Calculated properties

orthorhombic O4SSr (Cmcm, no. 63)
functional: PBE
volume: 15.1 Å³ per atom
experimental value: O4SSr (Pnma): volume 12.83 Å³/atom (diffraction)

ScAlO3 (R3c)
functional: r2SCAN
volume: 9.8 Å³ per atom
experimental value: ScAlO3 (Pnma): volume 9.30 Å³/atom (293 K, diffraction)

tetragonal Be2F8Th (I-4, no. 82)
functional: PBE0
volume: 12.5 Å³ per atom

monoclinic AlCo2Lu2Si3 (Cm, no. 8)
functional: r2SCAN
volume: 15.2 Å³ per atom

tetragonal Li4O5W (I4/m, no. 87)
functional: HSE06
volume: 8.8 Å³ per atom

rock-salt LaS (Fm-3m), +1% biaxial strain in the (001) plane
functional: PBEsol
volume: 24.9 Å³ per atom
experimental value: unstrained LaS (Fm-3m): volume 24.24 Å³/atom (diffraction)

In3P2Sb (I-4m2)
functional: PBEsol
volume: 28.2 Å³ per atom

PbCN2 (R-3m)
functional: PBEsol
volume: 17.0 Å³ per atom
experimental value: PbCN2 (Pna21): volume 15.75 Å³/atom (diffraction)

B2 W0.5Mo0.5 (Pm-3m, no. 221)
functional: PBE
volume: 15.9 Å³ per atom

monoclinic Nb2O8TiW (Pm, no. 6), [001] axis strained uniaxially by -0.5%
functional: PET-OMat-S (machine-learned potential)
volume: 11.9 Å³ per atom

Cs2PbO3 (Cmcm)
functional: HSE06
volume: 22.7 Å³ per atom

zinc-blende AlP (F-43m), +1.6% biaxial strain in the (110) plane
functional: WC
volume: 20.9 Å³ per atom

hexagonal Cl3Li6P (P-6m2, no. 187)
functional: r2SCAN
volume: 18.2 Å³ per atom

trigonal AlP2Sb (P3m1, no. 156)
functional: PET-OMAD-S (machine-learned potential)
volume: 25.2 Å³ per atom

orthorhombic Al4Ga2Ti3Zn (Cmmm, no. 65)
functional: r2SCAN
volume: 15.3 Å³ per atom

orthorhombic Li3P2 (Immm, no. 71)
functional: PBEsol
volume: 14.8 Å³ per atom

HoAuSi (P63mc)
functional: PBE
volume: 20.4 Å³ per atom

Li2Zn2PN (P-4m2)
functional: PBEsol
volume: 12.4 Å³ per atom

ε-FeO(OH) (Pmn21)
functional: r2SCAN+rVV10
volume: 8.2 Å³ per atom
experimental value: volume 8.19 Å³/atom (diffraction)

Mg2La (Fd-3m)
functional: PET-MAD-S 1.6 (machine-learned potential)
volume: 28.0 Å³ per atom
experimental value: volume 28.27 Å³/atom (diffraction)

AlB2-type B2Nb
functional: r2SCAN
volume: 9.2 Å³ per atom

Zr3AlH (Pm-3m)
functional: r2SCAN
volume: 17.1 Å³ per atom

orthorhombic PdTl (Pmmm, no. 47), spin-paired calculation
functional: r2SCAN
volume: 21.8 Å³ per atom

Cd(HCO2)(OH) (Pmn21)
functional: r2SCAN
volume: 10.4 Å³ per atom

hexagonal BaKSb (P63/mmc, no. 194)
functional: r2SCAN+rVV10
volume: 38.2 Å³ per atom

trigonal AlCNTi (P3m1, no. 156)
functional: PET-MAD-S 1.6 (machine-learned potential)
volume: 11.1 Å³ per atom

trigonal Cu2IrRh (P3m1, no. 156)
functional: LDA
volume: 12.6 Å³ per atom

monoclinic MoSe5Te3W3 (Pm, no. 6)
functional: PBE+D3(BJ)
volume: 22.0 Å³ per atom

B2 RuTi (Pm-3m, no. 221), under biaxial strain of -0.5% in the (001) plane
functional: MACE-MPA-0 (machine-learned potential)
volume: 14.5 Å³ per atom
experimental value: unstrained RuTi (Pm-3m): volume 14.47 Å³/atom (diffraction)

TaW3N4 (Amm2)
functional: PET-OMAD-S (machine-learned potential)
volume: 10.2 Å³ per atom

rhombohedral BiTe2Tl (R-3m, no. 166)
functional: PET-OMat-S (machine-learned potential)
volume: 36.6 Å³ per atom

cubic AlLiSi (F-43m, no. 216), under biaxial strain of +2% in the (110) plane
functional: LDA
volume: 17.4 Å³ per atom
experimental value: unstrained AlLiSi (F-43m): volume 17.38 Å³/atom (diffraction)